Simulation summary

With HSE, we obtain for tetragonal HgF₂ in No. 136 a computed minimum direct band gap of 3.53 eV, a computed electronic band gap Eg with SOC included of 3.26 eV, a ρ_calc of 7.49 g/cm³ and an energy above the convex hull of competing phases of -232 meV per atom.
Calculations on BiZrNbO6 in P-31c with r²SCAN yield a computed minimum direct band gap of 2.75 eV and a computed electronic band gap Eg with SOC included of 2.00 eV.
With HSE, we obtain for monoclinic Na₂SrCeBr₈ in No. 10 a computed minimum direct band gap of 1.71 eV, a computed electronic band gap Eg with SOC included of 1.51 eV and a computed minimum direct band gap with spin-orbit coupling of 1.51 eV.
Calculations on monticellite (CaMgSiO4) in Pnma with vdW-DF2 yield a computed minimum direct band gap of 4.49 eV.
With HSE, we obtain for cubic K₃BiS₃ in No. 198 a computed minimum direct band gap of 3.42 eV, a computed electronic band gap Eg with SOC included of 3.02 eV and a computed minimum direct band gap with spin-orbit coupling of 3.02 eV.
Calculations on orthorhombic Sc₂O₂Se in No. 70 with HSE yield a computed minimum direct band gap of 2.96 eV and a computed electronic band gap Eg with SOC included of 2.92 eV.
Calculations on monoclinic Li₄CrSnO₆ in No. 5 with HSE yield a computed minimum direct band gap of 2.59 eV and a computed electronic band gap Eg with SOC included of 2.55 eV.
With HSE, we obtain for orthorhombic Ag₆SnTe₄ in No. 42 a computed minimum direct band gap of 0.51 eV, a computed electronic band gap Eg with SOC included of 0.23 eV and a computed minimum direct band gap with spin-orbit coupling of 0.39 eV.
With G0W0 from HSE06, we obtain for TlTaS3 in Pnma (on the r2SCAN structure) a computed minimum direct band gap of 1.42 eV. As measured, it has a band gap of 0.78 eV (chain structure of edge-sharing double octahedra, powder, optical measurement).
Calculations on trigonal GeSbTe in No. 156 with HSEsol yield a computed minimum direct band gap of 0.55 eV, a ρ_calc of 6.44 g/cm³ and an energy above the convex hull of competing phases of 33 meV per atom.
Calculations on triclinic V₄O₅F₇ in No. 1 with HSE yield a computed minimum direct band gap of 3.05 eV.
Calculations on monoclinic Rb₄YBi(IO₃)₁₀ in No. 5 with r2SCANh yield a computed minimum direct band gap of 4.38 eV, a computed electronic band gap Eg with SOC included of 4.03 eV, a ρ_calc of 5.03 g/cm³ and an energy above the convex hull of competing phases of 2 meV per atom.
With HSE, we obtain for monoclinic K₂Cu₂ThTe₄ in No. 12 a computed minimum direct band gap of 0.94 eV, a computed electronic band gap Eg with SOC included of 0.84 eV and a computed minimum direct band gap with spin-orbit coupling of 0.84 eV.
Calculations on orthorhombic P₂S₃ in No. 31 with HSE yield a computed minimum direct band gap of 3.30 eV and a computed electronic band gap Eg with SOC included of 3.18 eV.
With HSE, we obtain for KCaBiBr6 in P-31c a computed minimum direct band gap of 4.67 eV, a computed electronic band gap Eg with SOC included of 3.43 eV and a computed minimum direct band gap with spin-orbit coupling of 3.45 eV.
With B3LYP, we obtain for orthorhombic MgZnS₂ in No. 33 a computed minimum direct band gap of 4.17 eV, a ρ_calc of 2.91 g/cm³ and an energy above the convex hull of competing phases of 8 meV per atom.
With HSE, we obtain for tetragonal Zn₂SnSiAs₄ in No. 82 a computed minimum direct band gap of 1.37 eV.
Calculations on Yb2V2O7 in Fd-3m with HSE yield a computed minimum direct band gap of 2.23 eV.
With HSE, we obtain for triclinic Na₆MnF₁₂ in No. 2 a computed minimum direct band gap of 2.18 eV.
With HSE, we obtain for Cr(BF4)F in C2/c a computed minimum direct band gap of 4.15 eV.
With r²SCAN, we obtain for NaTl2SbO6 in R3 a computed minimum direct band gap of 0.92 eV and a computed electronic band gap Eg with SOC included of 0.89 eV.